compound; space group; system; functional; remark; result; lab value
Ir; R3̄m; -; rev-vdW-DF2; -; cell volume per atom 14 Å^3/atom; Ir (Fm-3m): volume = 14.15 Å³/atom (diffraction)
1L-MgI₂/1L-In2Se3-oct; -; -; r2SCAN+rVV10 with HSE06 band edges; -; conduction band offset of MgI₂ with respect to In₂Se₃-oct 2.87 eV; -
BaPt₂S₃; P4₁2₁2; -; r²SCAN; -; E(VB) − E(VB−1) 0.04 eV; -
Y₂O₃; -; Zn diffusing interstitially, bixbyite, charge state +2; r²SCAN; this method missed its lab check; migration barrier in all three dimensions 0.72 eV; -
Hf3N2; R-3c; -; r²SCAN; -; "absorptive part of the interband relative permittivity at 0.5 eV 59; absorptive part of the interband relative permittivity at 0.75 eV 40; absorptive part of the interband relative permittivity at 1 eV 28; absorptive part of the interband relative permittivity at 1.25 eV 23; absorptive part of the interband relative permittivity at 1.5 eV 19; absorptive part of the interband relative permittivity at 2 eV 12"; -
TaCo₅Al₄; P4/mmm; -; GGA-PBEsol; -; electronic density of states near the Fermi level (within about 0.2 eV) 0.414 states/eV per atom; -
a-Si₂N₂O; -; Sb_Si, mean over sites; HSE; "this method failed its lab check in oxides; a learned potential made the glass"; "(1+/0) CTL above the VBM 1.37 eV; (1+/0) CTL below the CBM 3.31 eV; (0/1-) CTL above the VBM 1.71 eV; (0/1-) CTL below the CBM 2.98 eV; (1+/1-) CTL above the VBM 1.54 eV; (1+/1-) CTL below the CBM 3.14 eV"; -
La2Pd4CuAl3; P-4m2; -; r²SCAN; -; "mean atoms-in-molecules (AIM) charge on La 1.58 e; mean atoms-in-molecules (AIM) charge on Pd -1.81 e; mean atoms-in-molecules (AIM) charge on Cu -0.14 e; mean atoms-in-molecules (AIM) charge on Al 1.40 e"; -
ScV₂O₆; Cm; temperature: 100; Boltzmann equation in r2SCAN+U; without scattering by spins; "r2SCAN+U BTE lattice thermal conductivity κ_lat at 100 K, averaged over x, y and z 8.29 W/m-K; lowest directional κ_L at 100 K (r2SCAN+U, phonon BTE) 4.26 W/m-K; ratio of maximum to minimum directional lattice thermal conductivity at 100 K from the Boltzmann transport equation with r2SCAN+U 2.67"; -
PbGeSi; P3̄m1; -; r²SCAN; -; cell volume per atom 27 Å^3/atom; -
Rb₇Cu₃O₈; P1; -; r²SCAN; -; conduction-band effective mass 13.00 mₑ; -
TaRuSi; Ima2; -; r²SCAN; -; "real part of the dielectric function at 633 nm 13; imaginary permittivity ε″ at 633 nm 26"; -